[lab-measured] YOF (rhombohedral, R-3m, 18 atoms per cell, hexagonal axes): cell volume V = 240.5 Å³
[lab-measured] SrHI (PbFCl type, P4/nmm, Z = 2): cell volume V = 160.5 Å³
[lab-measured] Yb2O3 (Ia-3, 80 atoms per cell, diffraction): cell volume V = 1134 Å³
[lab-measured] TiO (NaCl type, Fm-3m, Z = 4, vacancies reduced by high-pressure annealing): cell volume V = 74.46 Å³
[lab-measured] PbS (halite, Fm-3m, 8 atoms per cell, 298 K): cell volume V = 209.2 Å³
[lab-measured] Mg2Ge (CaF2 type, Fm-3m, 12 atoms per cell, X-ray powder diffraction): cell volume V = 257.3 Å³
[lab-measured] Na2OsO4 (hexagonal, P-62m, 21 atoms per cell, powder, 300 K, synchrotron XRD): cell volume V = 252.6 Å³
[lab-measured] C9H7CrO3 (P-1, 40 atoms per cell, 300 K, diffraction): cell volume V = 442.4 Å³
[lab-measured] H4C6S4N3 (P212121, Z = 4, 293 K, diffraction): cell volume V = 865.6 Å³
[lab-measured] TlMnF3 (Pm-3m, 5 atoms per cell, 293 K, powder X-ray diffraction): cell volume V = 76.96 Å³
[lab-measured] La5Si3 (I4/mcm, Z = 4, diffraction): cell volume V = 897.4 Å³
[lab-measured] Rb2TeCl6 (Fm-3m, Z = 4, diffraction): cell volume V = 1072 Å³
[lab-measured] ThMn2Si2 (ThCr2Si2 type, I4/mmm, 10 atoms per cell, X-ray diffraction): cell volume V = 169.7 Å³
[lab-measured] Fe4As2O11 (P-1, 17 atoms per cell, diffraction): cell volume V = 188.3 Å³
[lab-measured] Ba2CoSe2Cl2O6 (Pnnm, 26 atoms per cell, 293 K, diffraction): cell volume V = 460.7 Å³
[lab-measured] MnO (rock salt, Fm-3m, 8 atoms per cell, powder, 293 K, paramagnetic): cell volume V = 86.94 Å³
[lab-measured] OsSe2 (pyrite, Pa-3, Z = 4): cell volume V = 208.8 Å³
[lab-measured] KDyO2 (α-NaFeO2 type, R-3m, hexagonal axes, Z = 3, X-ray powder diffraction): cell volume V = 193.6 Å³
[lab-measured] Cs2Te4O12 (R-3m, hexagonal axes, 54 atoms per cell): cell volume V = 844.2 Å³
[lab-measured] LaPt5 (P6/mmm, Z = 1, quoted from Pearson's handbooks): cell volume V = 110.2 Å³
[lab-measured] Zn4B6SeO12 (I-43m, 46 atoms per cell, 20 K, diffraction): cell volume V = 453.1 Å³
[lab-measured] BaSnF4 (tetragonal, P4/nmm, Z = 2, powder, precipitated and leached in water, crystallites about 14 by 46 nm, X-ray diffraction): cell volume V = 212 Å³
[lab-measured] Si3N4 (β, hexagonal, P63/m, Z = 2): cell volume V = 145.8 Å³
[lab-measured] Si (P63/mmc, 8 atoms per cell, synchrotron X-ray diffraction): cell volume V = 160.5 Å³